MnVTe4 [P2/m] by r2SCAN+rVV10 => V/N 26.3 Å³ per atom
Mo2Nb5V [C2], -3% uniaxial strain along [100] by r2SCAN+rVV10 => V/N 16.6 Å³ per atom
PbRh10Sn [C2/m] by DFT-PBEsol (remark: doubtful: it relaxed to a cell whose proportions differ from the given one's by over 8%) => V/N 14.6 Å³ per atom
CuGe3Sr [I4mm] by DFT-r2SCAN => V/N 19.9 Å³ per atom
AuPt5 [P4/mmm], +1.2% biaxial strain in the (001) plane by DFT-HSE06 => V/N 15.6 Å³ per atom
Cd3HgTe8Zn4 [R3m] by Stillinger-Weber (force field) => V/N 31.0 Å³ per atom
Ba2O10RbTa3 [P4/mmm] by r2SCAN+rVV10 => V/N 15.2 Å³ per atom
AlGeSe [P-3m1] by HSE06+D3 => V/N 23.3 Å³ per atom
zinc tin diphosphide [Pmc21] by DFT-r2SCAN => V/N 22.6 Å³ per atom
xenon(II) bromide [I4/mmm] by r2SCAN+D3(BJ) => V/N 47.0 Å³ per atom
BaPdSn3 [I4mm] by DFT-r2SCAN => V/N 27.3 Å³ per atom
Cu2In5Sr [C2/m] by MACE-MPA-0 (machine-learned potential) => V/N 23.7 Å³ per atom
BiLiSnTe3 [Imm2] by r2SCAN+rVV10 => V/N 30.2 Å³ per atom
BeS2Zn [P-4m2], -3% biaxial strain in the (001) plane by rSCAN => V/N 16.3 Å³ per atom
Nb [Fddd] by GFN1-xTB (tight binding) (remark: doubtful: it relaxed to a cell whose proportions differ from the given one's by over 8%) => V/N 19.7 Å³ per atom [lab value: Nb (Im-3m): volume = 17.98 Å³/atom (diffraction)]
Ti2MoAl [P4/mmm] by DFT (LDA) => V/N 15.2 Å³ per atom
F6GeO18S6Se2Te2 [P-1] by HSE06+D3 => V/N 15.9 Å³ per atom
MgNi6ScTi4 [I4/mmm], -1.6% uniaxial strain along [110] by DFT-PBEsol => V/N 13.7 Å³ per atom
AlCrFeRu [F-43m] by TM => V/N 12.1 Å³ per atom
CsCu(BF4)2 [R-3] by DFT-r2SCAN => V/N 14.8 Å³ per atom
CaCl4 [P-1] by optB88-vdW => V/N 25.7 Å³ per atom
PuRuB2 [Pnma] by DFT-r2SCAN => V/N 12.5 Å³ per atom
O5Pu2Te2Ti2 [I4/mmm] by r2SCAN+rVV10 => V/N 17.8 Å³ per atom
F6MnRb4 [R-3c] by r2SCAN+U => V/N 19.4 Å³ per atom